{"formula": "CaAs2O6 (P-31m, 9 atoms per cell)", "source": "experimental", "conventional cell volume": "102 Å³, or 11.33 Å³ per atom"}
{"formula": "VB2 (P6/mmm, 3 atoms per cell, polycrystal, X-ray diffraction)", "source": "experimental", "conventional cell volume": "23.65 Å³, or 7.88 Å³ per atom"}
{"formula": "Nb4AlC3 (413 MAX phase, P63/mmc, 16 atoms per cell)", "source": "experimental", "conventional cell volume": "203.6 Å³, or 12.73 Å³ per atom"}
{"formula": "KrF2 (I4/mmm, Z = 2, single crystal, 148 K, single-crystal X-ray diffraction)", "source": "experimental", "conventional cell volume": "113.3 Å³, or 18.89 Å³ per atom"}
{"formula": "Cs2ZrI6 (K2PtCl6 type, Fm-3m, 36 atoms per cell)", "source": "experimental", "conventional cell volume": "1566 Å³, or 43.50 Å³ per atom"}
{"formula": "TiPt3 (D0_24, Ni3Ti type, P63/mmc, 16 atoms per cell)", "source": "experimental", "conventional cell volume": "238.3 Å³, or 14.89 Å³ per atom"}
{"formula": "YNi2B2C (I4/mmm, Z = 2, 100 K)", "source": "experimental", "conventional cell volume": "131.3 Å³, or 10.94 Å³ per atom"}
{"formula": "ScBiPd (F-43m, 12 atoms per cell, powder X-ray diffraction)", "source": "experimental", "conventional cell volume": "265.5 Å³, or 22.13 Å³ per atom"}
{"formula": "UAs2 (Cu2Sb type (C38), P4/nmm, 6 atoms per cell, X-ray powder diffraction)", "source": "experimental", "conventional cell volume": "126.9 Å³, or 21.15 Å³ per atom"}
{"formula": "TbNiAl4Ge2 (R-3m, hexagonal axes, Z = 3, polycrystal, Guinier powder X-ray diffraction)", "source": "experimental", "conventional cell volume": "445.9 Å³, or 18.58 Å³ per atom"}
{"formula": "Rb2PtF6 (P-3m1, 9 atoms per cell, 298 K, powder X-ray diffraction)", "source": "experimental", "conventional cell volume": "147.5 Å³, or 16.39 Å³ per atom"}
{"formula": "Ba2FeMoO6 (cubic double perovskite, Fm-3m, 40 atoms per cell)", "source": "experimental", "conventional cell volume": "525.6 Å³, or 13.14 Å³ per atom"}
{"formula": "AuZn (Pm-3m, 2 atoms per cell, single crystal, 286 K, X-ray diffraction)", "source": "experimental", "conventional cell volume": "31.29 Å³, or 15.65 Å³ per atom"}
{"formula": "C9H9ClN2O2 (P-1, 46 atoms per cell, 298 K, diffraction)", "source": "experimental", "conventional cell volume": "469.3 Å³, or 10.20 Å³ per atom"}
{"formula": "K2Mn2(BeF4)3 (langbeinite type, P213, 76 atoms per cell, X-ray powder diffraction)", "source": "experimental", "conventional cell volume": "1031 Å³, or 13.56 Å³ per atom"}
{"formula": "PrB2C2 (P4/mbm, Z = 2, diffraction)", "source": "experimental", "conventional cell volume": "110.7 Å³, or 11.07 Å³ per atom"}
{"formula": "C6H4Cl4GaNSTe (P-1, Z = 2, 290 K, diffraction)", "source": "experimental", "conventional cell volume": "641.9 Å³, or 17.83 Å³ per atom"}
{"formula": "P2Ru (Pnnm, 6 atoms per cell, diffraction)", "source": "experimental", "conventional cell volume": "86.55 Å³, or 14.42 Å³ per atom"}
{"formula": "Fe1.5Mn0.5Nb (alloy, C14, P63/mmc, Z = 4, powder, nominal composition, second phase present, XRD Rietveld)", "source": "experimental", "conventional cell volume": "160.9 Å³, or 13.41 Å³ per atom"}
{"formula": "Ni3In (DO19, P63/mmc, 8 atoms per cell)", "source": "experimental", "conventional cell volume": "104.6 Å³, or 13.07 Å³ per atom"}
{"formula": "Sr2CrOsO6 (R-3, hexagonal axes, Z = 3, 2 K, neutron powder diffraction)", "source": "experimental", "conventional cell volume": "354.5 Å³, or 11.82 Å³ per atom"}
{"formula": "CaTi4Pd3O12 (Im-3, 40 atoms per cell, 300 K, diffraction)", "source": "experimental", "conventional cell volume": "421.5 Å³, or 10.54 Å³ per atom"}
{"formula": "BaLi2P2O7 (C2/c, Z = 8, 293 K, diffraction)", "source": "experimental", "conventional cell volume": "1230 Å³, or 12.82 Å³ per atom"}
{"formula": "Ni3Sn (P63/mmc, 8 atoms per cell, diffraction)", "source": "experimental", "conventional cell volume": "102 Å³, or 12.75 Å³ per atom"}
{"formula": "YNi4In (MgCu4Sn type, F-43m, 24 atoms per cell)", "source": "experimental", "conventional cell volume": "348 Å³, or 14.50 Å³ per atom"}
{"formula": "Ca3Ga4O9 (Cmm2, 96 atoms per cell, diffraction)", "source": "experimental", "conventional cell volume": "1285 Å³, or 13.39 Å³ per atom"}
{"formula": "WOCl4 (I4, 12 atoms per cell)", "source": "experimental", "conventional cell volume": "286.9 Å³, or 23.91 Å³ per atom"}
{"formula": "Sr2RuO4 (I4/mmm, 14 atoms per cell, 5 K, neutron powder diffraction)", "source": "experimental", "conventional cell volume": "189.8 Å³, or 13.55 Å³ per atom"}
{"formula": "CeZnPt (Pnma, 12 atoms per cell, polycrystal, Guinier X-ray powder diffraction)", "source": "experimental", "conventional cell volume": "250.5 Å³, or 20.88 Å³ per atom"}
{"formula": "CdY2S4 (spinel, Fd-3m, 56 atoms per cell)", "source": "experimental", "conventional cell volume": "1411 Å³, or 25.20 Å³ per atom"}
{"formula": "C17H10 (C2, Z = 4, 298 K, diffraction)", "source": "experimental", "conventional cell volume": "1270 Å³, or 11.76 Å³ per atom"}
{"formula": "Ta6Co16Si7 (Mg6Cu16Si7 type, Fm-3m, Z = 4)", "source": "experimental", "conventional cell volume": "1404 Å³, or 12.10 Å³ per atom"}